Simulation summary

With BEEF-vdW, we obtain for BaCuAg2In intermetallic (space group I4mm) (+1.5% [001] uniaxial strain) a computed energy band gap of 0.00 eV.
Calculations on cesium palladium neptunium telluride (CsPdNpTe3) (space group P21/m) with HSE06 yield a computed energy band gap of 0.00 eV.
With PBEsol+SOC, we obtain for iron gallium germanide (Fe5GaGe2) (space group I4/mmm) a computed energy band gap of 0.00 eV.
With HSE06, we obtain for sodium scandium vanadium oxide (Na4Sc3VO8) (space group R-3m) a computed energy band gap of 3.05 eV.
Calculations on Y2Br2Cl (space group C2/m) with HSE06 yield a computed energy band gap of 1.21 eV.
Calculations on HP1-SiS2 (space group P21/c) with N12-SX yield a computed energy band gap of 4.36 eV.
With HSE06, we obtain for strontium lanthanum titanium oxide (SrLaTiO4) (space group Aem2) a computed energy band gap of 1.45 eV.
Calculations on Cr3Pt intermetallic (space group Pm-3m) with PBEsol+DMFT yield a computed energy band gap of 0.00 eV.
With AM05, we obtain for ordered Mg0.5Zn0.375Cd0.125Se (space group C2) a computed energy band gap of 1.96 eV.
Calculations on alpha-cristobalite GeO2 ((100)-plane biaxial strain: +2.4%, cell clamped out of plane) with GLLB-SC yield a computed energy band gap of 6.58 eV. When unstrained GeO2 (rutile, P42/mnm) is measured, the band gap is 4.68 eV (10 K, optical absorption).
Calculations on Ra2PbTeO6 (space group Fm-3m) with HSE06 yield a computed energy band gap of 2.89 eV.
With WC, we obtain for MnFePdNi intermetallic (space group P2/m) (remark: not the ground state) a computed energy band gap of 0.00 eV.
With r²SCAN, we obtain for BaCa5Zn6 intermetallic (space group Cmmm) a computed energy band gap of 0.00 eV.
Calculations on potassium strontium yttrium chloride (KSrYCl6) (space group P-31c) with HSE06 yield a computed energy band gap of 6.67 eV.
With r²SCAN, we obtain for Ag2CuSn (space group P4/mmm) a computed energy band gap of 0.00 eV.
With HSE06, we obtain for BaGeSe2 (space group Pmc21) a computed energy band gap of 1.32 eV.